DFT results

formula  symmetry  system  observed  theory  V/N [Å^3/atom]
UNi₂Si₂  No. 139  -  volume 15.01 Å³/atom (diffraction)  DFT-r2SCAN  14.9
Li₂MgAs₂  No. 186  -  -  r2SCAN+rVV10  19.7
GdIrO₃  No. 148  -  -  DFT-r2SCAN  12.9
CaNiBN  No. 129  -  -  DFT-r2SCAN  11.7
TaMo₈Fe  No. 83  -  -  DFT-r2SCAN  15.5
Ni₃CoS₄  No. 215  -  -  DFT-r2SCAN  16.4
WSe₁.₇₇₈S₀.₂₂₂  No. 194  disordered solid solution  -  r2SCAN+rVV10  20.4
Zn₂Si₂As₃P  No. 5  -  -  DFT-HSE06  21.0
CdGaTaO₅  No. 15  -  -  DFT-r2SCAN  12.6
ScHfTaO6  P-31c  -1.5% biaxial strain in the (0001) plane  -  DFT-HSE06  11.9
MgMn₂Rh₂P₄  No. 11  -  -  DFT-r2SCAN  14.8
1T-NbS₂  -  external pressure of 0.5 GPa  -  DFT (LDA)  17.7
MoRuIrO6  P3m1  +1% biaxial strain in the (0001) plane  -  DFT-PBEsol  9.6
Co₂Ni  No. 164  -  -  DFT-r2SCAN  10.6
Ag2CdSnSeS3  Cm  -  -  r2SCAN+rVV10  24.9
BiO₂  No. 15  [001] axis strained uniaxially by +1%  unstrained BiO2 (C2/c): volume 13.98 Å³/atom (diffraction)  TM  14.2
SbSe  No. 164  -  -  r2SCAN+rVV10  28.1
K6MgBr8  Fm-3m  -  -  r2SCAN+rVV10  35.9
LiTlHfCl₆  No. 163  -  -  r2SCAN+rVV10  27.9
Nb5Sn  Cmmm  -  -  DFT-r2SCAN  18.5
C6H14N2O2Si  P-1  -  volume 10.12 Å³/atom (194 K, diffraction)  r2SCAN+rVV10  9.3
ordered Hf₀.₂Zr₀.₈  No. 71  +2% isotropic strain within the (010) plane  -  DFT-r2SCAN  23.5
BaYZn3GaO7  P63mc  -  -  DFT-r2SCAN  13.8
UO₃  No. 19  -  UO3 (Pm-3m): volume 17.82 Å³/atom (diffraction)  SevenNet-0 (machine-learned potential)  13.8